Calculated properties

Within r²SCAN+U, Ca2CrF6 (space group P42/mnm) is found to have a Curie temperature TC of 1.2 K, a magnetic ordering temperature in the mean-field approximation of 1.6 K, a ΘCW of 1.6 K, a magnon bandwidth W of 0.32 meV, a spin-wave stiffness coefficient of 1.0 meV Å² and a micromagnetic exchange constant of 0.01 pJ/m.
Within r²SCAN+U, MnPtSbO6 (space group C2/c) is found to have a Curie temperature TC of 81 K, a magnetic ordering temperature in the mean-field approximation of 100 K, a ΘCW of 100 K, a magnon bandwidth W of 23 meV, a spin-wave stiffness coefficient of 74 meV Å² and a micromagnetic exchange constant of 1.2 pJ/m.
CoSc2IrO8 (space group Cmmm) was studied in DFT (r2SCAN), where its Curie temperature TC equals 116 K, its magnetic ordering temperature in the mean-field approximation equals 141 K, its ΘCW equals 141 K and its magnon bandwidth W equals 55 meV.
NaCrGe2O6 (space group C2/c) was studied in r²SCAN+U, where its Curie temperature TC equals 11 K, its magnetic ordering temperature in the mean-field approximation equals 23 K, its ΘCW equals 23 K, its magnon bandwidth W equals 8.0 meV, its spin-wave stiffness coefficient equals 7.7 meV Å² and its micromagnetic exchange constant equals 0.08 pJ/m. As measured, it has a Curie temperature of 6 K (by magnetometry, on a powder) and a Curie-Weiss temperature of 11.8 K (from the magnetic susceptibility, on a polycrystal).
C6H20CuMnO16 (space group P-1) was studied in r²SCAN+U+rVV10, where its Curie temperature TC equals 0.68 K, its magnetic ordering temperature in the mean-field approximation equals 1.0 K, its ΘCW equals -0.47 K, its magnon bandwidth W equals 0.67 meV, its spin-wave stiffness coefficient equals 1.1 meV Å² and its micromagnetic exchange constant equals 0.00 pJ/m.